Calculated properties

With DFT (r2SCAN), we obtain for PdK2Sb2 [Cmcm] a volume of 34.7 A^3/atom.

Calculations on LiMg14SbO16 [P4/mmm] (+1.5% biaxial strain in the (110) plane) with DFT (PBEsol) yield an ε_zz (z normal to the (110) plane) of -0.718 %.

Calculations on Sr3Yb2F10 [I4/mmm] with DFT (r2SCAN) yield a magnetic moment of 0.00 Bohr magnetons per atom.

With DFT (r2SCAN), we obtain for lithium nitridotungstate [P42/nmc] a density ρ of 4.33 g/cm³, a ΔE vs. competing phases of -233 meV atom⁻¹ and an energy of cohesion of 4.24 eV per atom.

With DFT (PBEsol), we obtain for a (310) slab of Ru3TaC [Pm-3m] a work function φ of 4.60 eV.

With r2SCAN+rVV10, we obtain for cesium dichloroiodide [Pbcn] a formation enthalpy of -1.36 eV per atom. Measurements on CsICl2 (R-3m) find a formation enthalpy of -511 kJ/mol (powder, reaction calorimetry with aqueous silver nitrate).

With PET-OMat-S (machine-learned potential), we obtain for HfZr3O8 [P-42m] (+2% biaxial strain in the (001) plane, other dimensions held) an E_strain of 15.42 meV atom⁻¹ and a mean in-plane normal stress in the tension-positive convention of 10.24 GPa.

Calculations on Zr2TiN3 [P-3m1] with PBEsol with the coupling to phonons yield an electronic heat capacity coefficient γ_el of 8.22 mJ/(mol K²).